DFT results

Crystal & Space group & System & Theory & Remark & Result & experiment \\
\hline
2H-WSe2 & P63/mmc & Se on W's site & r2SCAN+rVV10 with HSE06 band edges & - & zero phonon line (hole capture at charge -1) 0.85 eV; relaxation energy (hole capture at charge -1) 0.03 eV; emission peak if radiative (hole capture at charge -1) 0.82 eV; emission width at 300 K (hole capture at charge -1) 0.09 eV & - \\
HfTiRh & P4/nmm & - & r²SCAN & - & electrons per atom (filled shells, Hf 5d) 3.0; band centre from the Fermi level (filled shells, Hf 5d) -2.01 eV; electrons per atom (filled shells, Ti 3d) 2.8; band centre from the Fermi level (filled shells, Ti 3d) -1.65 eV; electrons per atom (filled shells, Rh 4d) 8.3; band centre from the Fermi level (filled shells, Rh 4d) -3.31 eV & - \\
Sr$_{3}$ThTe$_{7}$ & Imm2, No. 44 & - & r2SCAN+rVV10 & - & band centre from the Fermi level (filled shells, Te 5p) -1.94 eV & - \\
MnAuTe$_{2}$ & R$\bar{3}$m, No. 166 & - & r2SCAN+SOC & - & orbital moments (spins along c, Mn) 0.058 μB & - \\
ordered W$_{0.25}$Mo$_{0.75}$Te$_{0.5}$Se$_{0.5}$S & P3m1, No. 156 & T/K = 600 & r2SCAN+rVV10 & - & median speed (heat carriers along the worst direction) 1.4 km/s; median lifetime (heat carriers along the worst direction) 54 ps & - \\
YAl$_{7}$N$_{8}$ & Cm, No. 8 & O on the N site (O$_{\mathrm{N}}$), 4b site (0.03, 0.27, 0.2), under growth conditions most favorable to the defect & r2SCAN with HSE06 band edges & - & formation energy with Fermi level in mid gap -0.10 eV & - \\
ζ′-Ag$_{2}$Ga(11$\bar{2}$0) slab & - & terminated by 2 Ga (out of 3 Ga) over Ag & r²SCAN & - & work function 4.5 eV & - \\
SrSi2 & P-3m1 & - & GGA-PBEsol & - & longitudinal speed of sound in a polycrystal 5.507 km/s; transverse speed of sound in a polycrystal 3.179 km/s; elastic Debye temperature 371.0 K & SrSi2 (P4332): Debye temperature = 380 K (polycrystal, from elastic constants, quoted from Hashimoto et al.) \\
V$_{3}$Si contact on ZnS(110) & - & - & r2SCAN with HSE06 band edges & this method failed a lab check: a barrier's change between two contacts on one III–V crystal; this method failed a lab check: a barrier's change between two nitrides or other such compounds on Si or Ge & electron barrier 1.98 eV; hole barrier 1.37 eV & - \\
In$_{5}$AlP$_{4}$As$_{2}$ & P3m1, No. 156 & +2.4% (0001) biaxial strain & GFN1-xTB (tight binding) & - & energy relative to the unstrained cell 10.43 meV/atom; mean in-plane stress, positive in tension 2.623 GPa & - \\
La2PdAgGe2 & P-6m2 & - & MACE-MPA-0 (machine-learned potential) & without LO-TO splitting & top optical phonon 179 cm⁻¹ & - \\
TaPd$_{6}$Pt & I4/mmm, No. 139 & - & r²SCAN & - & field gradient's asymmetry (Ta) 0.00 & - \\
Cu$_{2}$HfIn(110) slab & Fm$\bar{3}$m, No. 225 & terminated by Cu$_{2}$HfIn over Cu$_{2}$HfIn & r²SCAN & - & work function 4.6 eV & - \\
In$_{3}$AsSe$_{6}$ & P$\bar{1}$, No. 2 & As on the In site (As$_{\mathrm{In}}$), most favourable growth environment for this defect, position 2i, (x, y, z) = (0.35, 0.64, 0.64) & r2SCAN+rVV10 with HSE06 band edges & - & formation energy with Fermi level at valence band top (charge 0) 0.17 eV; formation energy with Fermi level at valence band top (charge -1) 1.91 eV; formation energy with Fermi level at valence band top (charge -2) 3.54 eV & - \\
CsNa$_{2}$CuCl$_{4}$ & Cmcm, No. 63 & - & r2SCAN+rVV10 & - & hole mass (along a) 2.4 m_e & - \\
C$_{17}$H$_{12}$Cl$_{2}$FeO & P$\bar{1}$, No. 2 & - & r2SCAN+rVV10 & - & mean Bader charge (Fe) 0.84 e; mean Bader charge (H) 0.09 e; mean Bader charge (C) -0.02 e; mean Bader charge (O) -1.19 e; mean Bader charge (Cl) -0.23 e & - \\
BaInAlTe$_{4}$ & P4/nbm, No. 125 & - & PET-MAD-S 1.6 (machine-learned potential) & - & bulk modulus 22 GPa & - \\
amorphous GeTeSe (atomic ratio Ge:Te:Se = 16:22:62) & - & - & r2SCAN+rVV10 & a learned potential made the glass & density 4.62 g/cm³ & - \\
NiS$_{3}$O$_{9}$ & Cc, No. 9 & - & r2SCAN+U & - & electron mass (along b) 5.0 m_e; electron mass (at 11° from the normal to the bc plane) 6.6 m_e; electron mass (at 11° from c) 14 m_e & - \\
Ga$_{0.65}$Sc$_{0.35}$TaO$_{4}$ & P2/c, No. 13 & random alloy & r²SCAN & - & volume 11 Å³ per atom & - \\
K$_{3}$La$_{3}$SnS$_{8}$ & R$\bar{3}$m, No. 166 & - & HSE & - & computed least direct gap 1.78 eV; computed band gap with spin-orbit coupling 1.73 eV; computed least direct gap with spin-orbit coupling 1.73 eV & - \\
La$_{2}$Cu$_{3}$ & Cmcm, No. 63 & - & r²SCAN & - & bulk modulus 57 GPa & - \\
B2 CoGa & - & non-spin-polarized & r²SCAN & - & volume 12 Å³ per atom & CoGa (Pm-3m): volume = 11.98 Å³/atom (diffraction) \\
Zr$_{2}$InN(0001)/Mg(0001), fit 2 & - & - & r2SCAN+rVV10 & - & work of separation 2.99 J/m²; shortest distance across 3.18 Å; contact potential 0.795 eV & - \\
Mg$_{2}$Ag$_{3}$Au$_{4}$ & C2/m, No. 12 & - & r²SCAN & - & volume 17 Å³ per atom & - \\
YIn6 & P4/nbm & (100) surface, 9.8 Å film & GGA-PBEsol & - & work function 4.0 eV & - \\
Ba$_{2}$PbYbO$_{6}$ & P$\bar{1}$, No. 2 & - & r²SCAN & - & nearest neighbours (Yb–O) 2.13 Å; nearest neighbours (Pb–O) 2.14 Å; nearest neighbours (Ba–O) 2.79 Å & - \\
Mg$_{6}$Bi$_{2}$PN(111) slab & Fm$\bar{3}$m, No. 225 & terminated by a half layer of P over Bi, from the bulk band edges & HSE & - & surface ionization energy 5.6 eV & - \\
WMnRuAl & F$\bar{4}$3m, No. 216 & - & r²SCAN & - & plasma frequency 2.31 eV; rms Fermi velocity 4.40 ×10⁵ m/s; resistivity times mean free path 44.9 ×10⁻¹⁶ Ω m² & - \\
Hg$_{3}$TeSe$_{2}$ & Cc, No. 9 & - & r2SCAN+rVV10 & metallic, and in good metals electrons carry most of the heat & bulk over shear modulus 3.88; longitudinal sound speed 2.88 km/s; transverse sound speed 1.26 km/s; mean sound speed 1.42 km/s; Debye temperature 135 K; minimum lattice thermal conductivity 0.31 W/(m K) & - \\
SrAuAl & P4/nmm, No. 129 & - & r²SCAN & - & volume 25 Å³ per atom & - \\
Ca2AlCrO5 & Ima2 & - & r2SCAN+U & - & energy above hull 2 meV/atom; density 3.75 g/cm³ & - \\